Simulation summary

BaMgVF6 [P-31c] was studied in r2SCAN+U, where its magnitude of e²qQ/h at the Mg site equals 0.979 MHz, its highest pure quadrupole resonance frequency of magnesium equals 0.294 MHz, its principal component of the electric field gradient at the vanadium site equals 0.90 ×10²¹ V/m², its η of the EFG at V equals 0.00, its magnitude of e²qQ/h at the V site equals 1.13 MHz and its highest pure quadrupole resonance frequency of vanadium equals 0.243 MHz.

GeAs4STe6 [P-3m1] (+0.5% biaxial strain in the (0001) plane) was studied in r2SCAN0, where its calculated minimum direct energy gap equals 1.050 eV.

Cu3Au-type ScPt3 was studied in BEEF-vdW, where its V/N equals 16 Å³ per atom. In the lab, it shows a volume of 15.50 Å³/atom (diffraction).

Within r2SCAN with HSE06 band edges, the In vacancy in Bi3In5S12 [C2/m] (site 2c at 0 0 0.5) (remark: further charges may be stable) is found to have an ε(1+/3-) − Ev of 0.68 eV and an Ec − ε(1+/3-) of 1.40 eV.

LaP3O9 (lanthanum metaphosphate) [Cc] was studied in DFT-r2SCAN, where its P–O nearest-neighbor distance equals 1.48 Å and its La–O nearest-neighbor distance equals 2.39 Å.

Within r2SCAN shifted to the HSE06 gap, RbLi2Be2H7 [Pnma] is found to have a direct absorption edge (α = 1 μm⁻¹) of 5.85 eV, a calculated E_onset − Eg of 0.48 eV, a direct absorption edge (α = 10 μm⁻¹) of 6.40 eV, a direct-transition absorption coefficient α(589 nm) of 0.00 per μm and a limiting efficiency of a 0.5-micrometre-thick solar cell based on the direct absorption spectrum of 0.0 %.

SrNbIr [P4/nmm] was studied in DFT-r2SCAN, where its unscreened plasma energy of the conduction electrons equals 3.94 eV, its lowest principal unscreened plasma frequency equals 1.45 eV, its lowest bulk plasmon energy equals 12.29 eV, its solar energy absorption of an opaque layer equals 56 %, its luminous transmittance of a 10 nm thick film equals 39 % and its energy width ΔE of the hyperbolic window equals 0.00 eV.

Within r2SCAN with HSE06 band edges, F vacancy in SrCaNF [R3m] is found to have an ε(1+/0) − Ev of 1.25 eV, an Ec − ε(1+/0) of 1.60 eV, an ε(0/1-) − Ev of 2.32 eV and an Ec − ε(0/1-) of 0.54 eV.

Cd3ZnS3Se [Amm2] was studied in DFT-r2SCAN, where its V/N equals 25 Å³ per atom.

A defect pair of a Ge-for-Al substitution and the O vacancy in α-alumina was studied in DFT-r2SCAN (remark: Ge_Al–v_O can rearrange into a lower defect), where its lowest energy found at a separation of 3.22 Å relative to the nearest-neighbor pair (charge state +3) equals -0.16 eV, its lowest energy found at a separation of 3.43 Å relative to the nearest-neighbor pair (charge state +3) equals -0.18 eV, its lowest energy found at a separation of 3.56 Å relative to the nearest-neighbor pair (charge state +3) equals -0.19 eV, its lowest energy found at a separation of 3.86 Å relative to the nearest-neighbor pair (charge state +3) equals -0.13 eV, its lowest energy found at a separation of 4.16 Å relative to the nearest-neighbor pair (charge state +3) equals -0.15 eV and its lowest energy found at a separation of 4.33 Å relative to the nearest-neighbor pair (charge state +3) equals -0.24 eV.

K3ZnIn3Br8 [R-3m] was studied in r2SCAN+rVV10, where its convex hull distance ΔE_hull equals 90 meV/atom, its atomization energy per atom equals 2.83 eV per atom and its volumetric mass density equals 3.58 g/cm³.

A Pm-for-Ag substitution in AgTaS3 [Cmcm] was studied in DFT-HSE06 (remark: further charges may be stable; 4f levels left out), where its ε(2+/1+) − Ev equals 0.28 eV, its Ec − ε(2+/1+) equals 0.11 eV, its ε(1+/0) − Ev equals 0.36 eV and its Ec − ε(1+/0) equals 0.03 eV.

Ni3PdSe8 [C2/m] was studied in DFT-HSE06, where its calculated monolayer energy gap equals 0.59 eV.

Ir2NiRu5Cu4 [Cm] was studied in DFT-r2SCAN (remark: doubtful: it includes the strain energy of another functional's geometry), where its enthalpy of formation equals 0.2 eV per atom.

Within DFT-r2SCAN, Cu2ZnSiS4 [Pmn21] is found to have an averaged LO-phonon energy ELO of 40 meV.

Within DFT-r2SCAN, BiCu2O2(PO4) [Pnma] is found to have a mean on-site interatomic force constant (IFC) for Bi of 192 N/m, a mean on-site interatomic force constant (IFC) for Cu of 199 N/m, a mean on-site interatomic force constant (IFC) for P of 945 N/m and a mean on-site interatomic force constant (IFC) for O of 276 N/m.

Sc6CoSb2 [P-62m] was studied in DFT-r2SCAN, where its volumetric mass density equals 4.82 g/cm³, its formation energy with respect to competing phases equals 11 meV/atom, its atomization energy per atom equals 4.43 eV per atom and its N(EF) equals 0.60 per eV per atom.

Within r2SCAN+rVV10 with HSE06 band edges, N on O's site in Ba2OSe [Pmn21] (in the growth that favours it most) (remark: further charges may be stable) is found to have a formation energy in the 0 charge state with the Fermi level at the valence band maximum of 1.21 eV and a formation energy in the -1 charge state with the Fermi level at the valence band maximum of 2.55 eV.

Within a dielectric-dependent hybrid with spin–orbit coupling, the PbHfO3/KNbO3 heterojunction, coherently strained to (001)-oriented PbHfO3 is found to have a valence band offset of PbHfO3 with respect to KNbO3 of 0.469 eV, a calculated bandgap of PbHfO3 of 3.484 eV and a calculated bandgap of KNbO3 of 2.670 eV.

Within DFT-r2SCAN, CaIr2Zn2B [P4/mmm] is found to have a n(Ir 5d) per atom summed over filled states of 8.2, a centroid of the occupied Ir 5d PDOS (EF = 0) of -3.36 eV, a n(Zn 3d) per atom summed over filled states of 10, a centroid of the occupied Zn 3d PDOS (EF = 0) of -7.33 eV, a n(B 2p) per atom summed over filled states of 2.7 and a centroid of the occupied B 2p PDOS (EF = 0) of -4.60 eV.

Within r2SCAN+D3, delafossite CuFeO2 [R-3m] (remark: in its own antiferromagnetic order) is found to have a net magnetic moment μ of 0.0 μB per atom. In experiments on it, the saturation moment per atom is 1.25 μB (delafossite, rhombohedral, powder, in a saturating field, 8 K, pulsed-field magnetization).

BaTeF [C2/m] was studied in r2SCAN+rVV10, where its r.m.s. amplitude of vibration of barium parallel to the a axis at 298 K equals 0.099 Å, its u_rms(Ba) along b at 298 K equals 0.101 Å, its root mean square atomic displacement (Ba, ∥ c, 298 K) equals 0.126 Å, its r.m.s. amplitude of vibration of tellurium parallel to the a axis at 298 K equals 0.114 Å, its u_rms(Te) along b at 298 K equals 0.128 Å and its root mean square atomic displacement (Te, ∥ c, 298 K) equals 0.122 Å.

KLiTcCl6 [P-31c] was studied in r2SCAN+rVV10, where its band gap pressure coefficient equals -26.0 meV/GPa, its calculated hydrostatic deformation potential of the gap (dE_g/dlnV) equals 0.44 eV, its calculated derivative of the smallest direct gap with respect to ln V equals 0.50 eV, its d(log moment)/d(log volume) equals 0.04 and its K equals 17.1 GPa.

ZnS(110) [F-43m]/CdSe(110) [F-43m] was studied in r2SCAN+rVV10 with HSE06 band edges, where its valence band offset of ZnS with respect to CdSe equals -0.537 eV and its conduction band offset of ZnS with respect to CdSe equals 1.48 eV.

TaRu [Cmcm] was studied in DFT-HSE06, where its enthalpy of formation equals -0.4 eV per atom.

Sc5As4Se [Immm] was studied in DFT-r2SCAN (remark: metallic, and in good metals electrons carry most of the heat), where its electron thermal conductivity ke at 300 K (WF law) equals 41 W/mK, its ratio of bulk to shear moduli (K/G) equals 1.45, its longitudinal wave velocity equals 5.99 km s⁻¹, its transverse elastic wave velocity vt equals 3.59 km s⁻¹, its average elastic wave velocity vm equals 3.97 km s⁻¹, its Debye characteristic temperature equals 432 K and its minimal lattice thermal conductivity (k_min) equals 0.98 W/mK.

Within DFT (LDA), Ba4Cu4TeSSe4 [P-1] is found to have a calculated Eg of 0.7 eV.

KBa2SbO5 [Immm] was studied in r2SCAN+rVV10, where its effective mass of electrons equals 0.45 m_e.

Mn2As [P4/nmm] was studied in DFT-r2SCAN, where its Δa/a0 in percent at a ΔV/V0 of 1% equals 0.42 and its percentage change in lattice constant c for a volume change of 1% equals 0.15.

Within r2SCAN+rVV10, CrSeI [Cmcm] is found to have a magnitude of the Cr spin magnetic moment with spin-orbit coupling of 2.93 Bohr magnetons, a magnitude of the Se spin magnetic moment with spin-orbit coupling of 0.15 Bohr magnetons and a net spin magnetisation including spin-orbit coupling of 3.00 μB per formula unit.

Within DFT-HSE06, CdPd2Cu [Fm-3m] is found to have a νH of 0.356.

Within r2SCAN+rVV10, Ba4Rh [Cmmm] is found to have a n(Ba 5p) per atom summed over filled states of 6.0, a centroid of the occupied Ba 5p PDOS (EF = 0) of -14.18 eV, a n(Rh 4d) per atom summed over filled states of 9.1 and a centroid of the occupied Rh 4d PDOS (EF = 0) of -1.85 eV.